First-principles data

Within r²SCAN, Mg₂Pt (I4/mcm, No. 140) (remark: without LO-TO splitting) is found to have a highest optical phonon frequency at Γ of 305 1/cm.
Sc4NiZnAlGa (R3m) was studied in PET-OMat-S (machine-learned potential) (remark: without LO-TO splitting), where its highest optical phonon frequency at Γ equals 302 1/cm.
Within GGA-PBEsol, RuSn₂ (I4/mcm, No. 140) (-1.6% (100) biaxial strain) (remark: without LO-TO splitting) is found to have a highest optical phonon frequency at Γ of 248 1/cm.
K₃Ge(OH)S₃·H₂O (P1̄, No. 2) was studied in r²SCAN (remark: without LO-TO splitting), where its highest optical phonon frequency at Γ equals 3348 1/cm.
YCuZrS4 (Imma) was studied in r²SCAN (remark: without LO-TO splitting), where its highest optical phonon frequency at Γ equals 350 1/cm.
Within PET-OMat-S (machine-learned potential), La3NiCu3 (C2/m) (remark: without LO-TO splitting) is found to have a highest optical phonon frequency at Γ of 199 1/cm.
Within rVV10, ordered Sb₂Se₂Te₀.₅S₀.₅ (P2/m, No. 10) (-1% (001) biaxial strain) (remark: without LO-TO splitting) is found to have a highest optical phonon frequency at Γ of 194 1/cm.
Within r²SCAN, ordered ZnSn₀.₅Si₀.₅As₂ (I4̄2m, No. 121) (remark: without LO-TO splitting) is found to have a highest optical phonon frequency at Γ of 407 1/cm.
Within r²SCAN, CuGe₂P₃ (Imm2, No. 44) (remark: without LO-TO splitting) is found to have a highest optical phonon frequency at Γ of 404 1/cm.
Within PET-OMAD-S (machine-learned potential), PtCuSn6 (R-3) (remark: without LO-TO splitting) is found to have a highest optical phonon frequency at Γ of 201 1/cm.
Experiment gives CdCO3 (R-3c) at ambient pressure a highest zone-centre phonon of 1393 cm⁻¹ (powder, Raman at ambient conditions). Within r²SCAN, calcite-type CdCO₃ (at 1.5 GPa) (remark: without LO-TO splitting) is found to have a highest optical phonon frequency at Γ of 1414 1/cm.
Within PET-MAD-S 1.6 (machine-learned potential), ordered ScTe₀.₅S₀.₅ (P6₃/mmc, No. 194) (remark: without LO-TO splitting) is found to have a highest optical phonon frequency at Γ of 334 1/cm.
CsCuF₄ (I4/mcm, No. 140) was studied in r²SCAN (remark: has imaginary modes; without LO-TO splitting), where its highest optical phonon frequency at Γ equals 675 1/cm.
VSbO₄ (Pnna, No. 52) was studied in r²SCAN (remark: has imaginary modes; without LO-TO splitting), where its highest optical phonon frequency at Γ equals 951 1/cm.
Within GGA-PBEsol, Ta₇Ni₆ (R3̄m, No. 166) (remark: without LO-TO splitting) is found to have a highest optical phonon frequency at Γ of 340 1/cm.
ordered PbS₀.₈Te₀.₂ (R3̄m, No. 166) (+1% (112̄0) biaxial strain) was studied in PET-OMat-S (machine-learned potential) (remark: without LO-TO splitting), where its highest optical phonon frequency at Γ equals 221 1/cm.
Within r2SCAN+rVV10, BaCaAuSb (F-43m) (remark: without LO-TO splitting) is found to have a highest optical phonon frequency at Γ of 132 1/cm.
PbMn2Cl6 (P-31m) was studied in PET-OMat-S (machine-learned potential) (remark: without LO-TO splitting), where its highest optical phonon frequency at Γ equals 240 1/cm.
Ba₃La₂(CO₃)₅F₂ (C2/m, No. 12) was studied in r²SCAN (remark: without LO-TO splitting), where its highest optical phonon frequency at Γ equals 1539 1/cm.
Within MACE-MPA-0 (machine-learned potential), ZrGa2 (P6/mmm) (+3% shear strain between [0001] and [11-20]) (remark: without LO-TO splitting) is found to have a highest optical phonon frequency at Γ of 293 1/cm.
FeWF₆ (Fm3̄m, No. 225) was studied in PET-OMat-S (machine-learned potential) (remark: without LO-TO splitting), where its highest optical phonon frequency at Γ equals 633 1/cm.
NaAgO (I4/mmm, No. 139) was studied in r²SCAN (remark: without LO-TO splitting), where its highest optical phonon frequency at Γ equals 513 1/cm.
La3Ni4Ga2 (C2/m) was studied in r²SCAN (remark: without LO-TO splitting), where its highest optical phonon frequency at Γ equals 252 1/cm.
Within rVV10, NbPt₂S₂Se₄ (P3m1, No. 156) (remark: without LO-TO splitting) is found to have a highest optical phonon frequency at Γ of 318 1/cm.